Calculated properties

We ran PBEsol on Sc2GaAlN4 (I-4) (-1.5% uniaxial strain along [110]) and found that its static dielectric constant ε0 is 12.

We ran r2SCAN on SrPO3F (P21/c) and found that its static dielectric constant ε0 is 7.

We ran r2SCAN on SrAl4O7 (strontium dialuminate) (C2/c, No. 15) and found that its static dielectric constant ε0 is 7.

When ordered In0.5Al0.5N (I-42d, No. 122) is calculated with r2SCAN, the static dielectric constant ε0 is 10.

We ran r2SCAN on Ga2AlPO7 (Cm, No. 8) and found that its static dielectric constant ε0 is 8.

We ran r2SCAN on Cu2InBSe4 (I-4) and found that its static dielectric constant ε0 is 12.

We ran r2SCAN on tetragonal AGS and found that its static dielectric constant ε0 is 9. Experimentally, AgGaS2 (I-42d) has a static permittivity of 8.41 (average over crystal directions).

We ran r2SCAN on SrSnO3 (strontium stannate) (R-3c, No. 167) (remark: has imaginary modes) and found that its static dielectric constant ε0 is 21. Experiment gives SrSnO3 (perovskite, Pnma) a static permittivity of 18 (ceramic, 293 K, at 1 MHz).

We ran r2SCAN on Ca2CO4 (Pnma) and found that its static dielectric constant ε0 is 9.

When ZnCaSi2O6 clinopyroxene is calculated with r2SCAN, the static dielectric constant ε0 is 9.

We ran LDA on rutile germanium oxide (P4_2/mnm, No. 136) (+1% uniaxial strain along [110]) and found that its static dielectric constant ε0 is 14. Experimentally, unstrained GeO2 (P42/mnm) has a static permittivity of 14.5 (single crystal, in the basal plane, infrared reflectance).

When HfSi2O6 (C2/c, No. 15) is calculated with PBEsol, the static dielectric constant ε0 is 7.

When GaB3N4 (P-43m, No. 215) is calculated with PBEsol, the static dielectric constant ε0 is 9.

We ran r2SCAN on LaRbO2 (P6_3/mmc, No. 194) and found that its static dielectric constant ε0 is 18.

When Zr2BaF10 (C2/c, No. 15) is calculated with r2SCAN, the static dielectric constant ε0 is 8.

When In2BaTe4 (Cccm, No. 66) is calculated with r2SCAN+rVV10, the static dielectric constant ε0 is 11.